Calculated properties

r2SCAN meta-GGA gives Sc2Co2Zn [C2/c, no. 15] a V/N of 15.7 Å^3/atom.
r2SCAN+rVV10 predicts that Na2AgBiBr6 [R3] has a calculated band gap E_g of 2.66 eV.
r2SCAN+rVV10 with HSE06 band edges gives Cd vacancy in CdSnSbP [Cc] (in the growth that favours it most) (remark: further charges may be stable) an E_form at the VBM (q = +2) of 2.22 eV, an E_form at the VBM (q = +1) of 1.92 eV, an E_form at the VBM (q = 0) of 1.83 eV, an E_form at the VBM (q = -1) of 2.16 eV and an E_form at the VBM (q = -2) of 2.29 eV.
r2SCAN meta-GGA predicts that Tb3GaO6 [Cmc21] (remark: signs depend on the cell's orientation) has a r33 (ionic) of 1.46 pm/V, a r23 (ionic) of -0.83 pm/V, a r51 (ionic) of -0.71 pm/V, a r13 (ionic) of -0.52 pm/V and a r42 (ionic) of -0.46 pm/V.
r2SCAN+rVV10 predicts that SrZn2Br6 [C2/c, no. 15] has a V/N of 31.7 Å^3/atom.
r2SCAN meta-GGA gives Rh3PtGa2 [Pmc21] a Fermi-level DOS projected onto Rh 4d orbitals (per eV per Rh atom) of 0.91, a Fermi-level DOS projected onto Pt 5d orbitals (per eV per Pt atom) of 0.55, a Fermi-level DOS projected onto Ga 4s orbitals (per eV per Ga atom) of 0.036 and a Fermi-level DOS projected onto Ga 4p orbitals (per eV per Ga atom) of 0.15.
r2SCAN meta-GGA gives kyanite (Al2SiO5) a rigidity modulus of 134 GPa and an E of 327 GPa. In the lab, it shows a shear modulus of 96.6 GPa (kyanite, 298 K). In the lab, Al2SiO5 (sillimanite, Pnma) shows a Young's modulus of 236 GPa (single crystal, isotropic average).
r2SCAN meta-GGA gives Y3Rh4Sn [R-3m] an intensity reflection coefficient at 450 nm of 38 %, an intensity reflection coefficient at 550 nm of 40 %, an intensity reflection coefficient at 633 nm of 43 % and an intensity reflection coefficient at 650 nm of 45 %.
r2SCAN meta-GGA gives Mg3Pd4Ga4 [Immm, no. 71] a bare Drude plasma energy of 5.27 eV, a lowest bare plasma energy over all polarisations of 4.82 eV, a lowest plasmon energy ħω_pl of 13.26 eV, a −ε′/ε″ (633 nm) of 0.98, a fraction of incident sunlight absorbed by an opaque specimen of 25 % and a daylight transmission at 10 nm thickness of 28 %.
r2SCAN+U gives BaCoRuO6 [P312] a basal-plane hole effective mass of 1.5 m_0 and a m_h* (∥ c) of 14 m_0.
HSE06 hybrid DFT predicts that Sc4Zr2Bi2ON [I4/mmm, no. 139] has an enthalpy of formation of -1.11 eV atom⁻¹.
optB88-vdW gives Na2Zn3(SeO3)4 [C2/c, no. 15] a V/N of 14.3 Å^3/atom. As measured, it has a volume of 14.16 Å³/atom (293 K, diffraction).
r2SCAN meta-GGA predicts that BaB5O7N [Pna2_1, no. 33] has a density ρ of 4.51 g/cm^3, an energy relative to the most stable decomposition products of 46 meV per atom and an E_coh of 6.63 eV atom⁻¹.
r2SCAN+U gives La2MnGaO6 [P2_1/c, no. 14] an elastic stiffness constant C46 of -1.9 GPa.
r2SCAN+rVV10 predicts that C16H15NO8 [P-1, no. 2] has a convex hull distance ΔE_hull of 192 meV per atom, an E_coh of 5.10 eV atom⁻¹ and a density ρ of 1.66 g/cm^3.
r2SCAN meta-GGA gives YPd4AuAl2 [I4/mmm, no. 139] an average Bader volume of Y of 13.6 Å^3, an average Bader volume of Pd of 20.2 Å^3, an average Bader volume of Au of 21.8 Å^3 and an average Bader volume of Al of 6.1 Å^3.